Calculated properties

At the hybrid DFT (HSE06) level, Sb2Al3P5 in I-4m2 (at 3 GPa) shows a lowest optical-branch frequency at the BZ center (negative for an imaginary mode) of -75.68 cm⁻¹.

At the DFT (r2SCAN) level, Sr2Cu2Sn3 in #63 shows an average Sr Bader charge of 1.35 e, an average Cu Bader charge of -0.27 e and an average Sn Bader charge of -0.72 e.

At the hybrid DFT (HSE06) level, interstitial Cu in amorphous AlN (remark: this method missed its lab check in oxides; a learned potential made the glass; often inside a band) shows a standard deviation over sites of the vertical charge transition level above the VBM, charge +1 to +2 of 0.43 eV.

According to DFT (r2SCAN), Ti2AuGa3 in #44 has a 3d-projected electron count per Ti site in the occupied bands of 2.9, a mean energy of the filled titanium 3d states measured from the Fermi level of -1.76 eV, a 5d-projected electron count per Au site in the occupied bands of 9.5, a mean energy of the filled gold 5d states measured from the Fermi level of -5.93 eV, a 4s-projected electron count per Ga site in the occupied bands of 1.1 and a mean energy of the filled gallium 4s states measured from the Fermi level of -7.65 eV.

According to rev-vdW-DF2, Ba2Cu2O3 in C2/m has a ΔHf of -1.8 eV atom⁻¹.

At the r2SCAN+rVV10 level, Cs5PS4Cl2 in Amm2 shows a conduction-band density-of-states effective mass of 1.5 mₑ, an effective DOS Nc (T = 300 K) of 4.6e+19 per cm³, an energy of the next conduction band above the lowest one of 0.86 eV, an effective hole mass of 3.8 mₑ, a hole density-of-states effective mass of 11 mₑ and an effective DOS Nv (T = 300 K) of 8.6e+20 per cm³.

According to PET-OMAD-S (machine-learned potential), Sc3RuIr2Ga3 in P-62m has an atomic volume of 16 Å3/atom.

According to hybrid DFT (HSE06), PbSnS2 in #38 has a theoretical energy gap of 1.0 eV. Experimentally, PbSnS2 (Pnma) has an optical gap of 1.05 eV.

At the DFT (r2SCAN) level, La4CoSnSb in #63 shows a resistivity × MFP, worst axis of 72.3 ×10⁻¹⁶ Ω m².

At the r2SCAN+rVV10 level, SrCaZnAs2 in #36 shows a m*h,∥c of 0.37 mₑ, a hole effective mass along a of 0.46 mₑ and a hole effective mass along the b axis of 0.96 mₑ.

According to DFT (r2SCAN), RhAsS in #29 has a Vzz at the Rh nucleus of -3.40 ×10²¹ V/m², a Rh-site field-gradient asymmetry parameter of 0.12, a Vzz at the As nucleus of 24.5 ×10²¹ V/m², an As-site field-gradient asymmetry parameter of 0.04, an As NQCC (absolute value) of 184 MHz and a highest As NQR frequency of 92.0 MHz.

According to DFT (r2SCAN), Ag5Ga2 in #15 has a reflectance at 450 nm of 73 %, a reflectance at 550 nm of 75 %, a reflectance at 633 nm of 76 % and a reflectance at 650 nm of 76 %.

At the DFT (r2SCAN) level, Sr10O(PO4)6 in #143 shows an E_above_hull of 14 meV/atom, an atomisation energy per atom of 5.80 eV atom⁻¹ and a theoretical density of 4.06 g cm⁻³.

According to DFT (r2SCAN), Ta4NbW3 in #47 has an ωp of 7.02 eV, a Fermi velocity vF (rms) of 6.01 ×10⁵ m/s, a figure of merit ρ0λ of 6.58 ×10⁻¹⁶ Ω m², a minimum plasma frequency of 6.21 eV, an ωp,max of 7.89 eV and an electrical resistivity times electron mean free path (ρ·λ) for transport along the best axis of 5.14 ×10⁻¹⁶ Ω m².

According to PBEsol+DMFT at 600 K with a fixed double counting, Ni2Pd6H in Fm-3m (double counting: fixed, bands: pbesol, kelvin: 600) has a minimum of the magnetic-ion character at the VBM and at the CBM (DMFT, 0 if gapless or if the gap is set by a wide band) of 0.00 %.

According to r2SCAN, against HSE06's band edges, Ga on Ta's site in M'-YTaO4 in P2/c has a donor transition level below the conduction band minimum of 4.67 eV, a trap depth of the deepest defect level, relative to the nearest band edge of 1.96 eV, a defect-related photoluminescence (PL) peak energy of 2.46 eV and a classical capture barrier of 1.22 eV.

At the PET-OMAD-S (machine-learned potential) level, Ta2Nb4Mo5W in #139 shows a polycrystalline shear wave velocity of 2.188 km s⁻¹ and a ΘD (elastic) of 289.7 K.

According to r2SCAN+rVV10, TlOsCl5 in #2 has an atomic volume of 25 Å3/atom.

According to MS2, a V_{Zr}^{0} center in Zr4Co7Ge6 in #229 (supercell size: 34 atoms, reference: pure elements) (remark: doubtful: it includes the strain energy of another functional's geometry) has an energy of formation of 3.6 eV.

According to r2SCAN+U, CoIBr in #9 has a theoretical density of 4.18 g cm⁻³ and a ΔE vs. competing phases of 4 meV/atom.

At the r2SCAN+rVV10 level, Ca2HgCdS4 in R-3m shows an atomic volume of 22 Å3/atom.

According to DFT (PBEsol), MgZnPoTe in Cc has a lowest optical-branch frequency at the BZ center (negative for an imaginary mode) of 39.03 cm⁻¹.

At the r2SCANh level, SrTa2O6 in Pnma shows an atomic volume of 13 Å3/atom. Experiment gives it a volume of 13.12 Å³/atom (diffraction).

At the HSE06 + SOC level, holes in Cs2LiAl3F12 in #166 (remark: The holes are so heavy that they may hop rather than move in bands, which the calculation assumes) shows a maximum S²σ/τ at 300 K of 9.6 ×10¹⁰ W/(m K² s), a maximum S²σ/τ at 600 K of 10 ×10¹⁰ W/(m K² s) and a maximum S²σ/τ at 900 K of 9.9 ×10¹⁰ W/(m K² s).

According to r2SCAN+rVV10, RaUS3 in #62 has a ΔHf of -2.1 eV atom⁻¹.

According to SOGGA, Lu10CuAu in #139 (uniaxial [001] strain of +2.4%) has a mean density of states in a window of roughly ±0.4 eV centred on EF of 1.243 states/eV per atom, an E_strain of 2.447 meV/atom and a uniaxial stress σ (positive in tension) of 1.518 GPa.

At the DFT (r2SCAN) level, CuCrHfS4 in #3 shows a net spin moment of 0.0 μ_B/atom.

According to hybrid DFT (HSE06), AlAsS3 in #12 has a theoretical Eg (direct) of 2.02 eV and a theoretical Eg^SOC of 1.99 eV.

According to r2SCAN+U, a (11-20)-oriented Sc3MoO6 surface in #148 has an E_surf of 1.6 J m⁻².

According to DFT (r2SCAN), CaBi2Ta2O9 in Cmc21 has a VB1–VB2 splitting of 0.00 eV.

According to DFT (r2SCAN), MnPt9In2 in #123 has a 5p-projected electron count per In site in the occupied bands of 2.1 and a mean energy of the filled indium 5p states measured from the Fermi level of -4.76 eV.

At the r2SCAN + SOC level, ZnGe(SO4)3 in R3c shows a hole-band spin splitting of 2 meV and a conduction-band spin splitting Δc of 0.00 meV.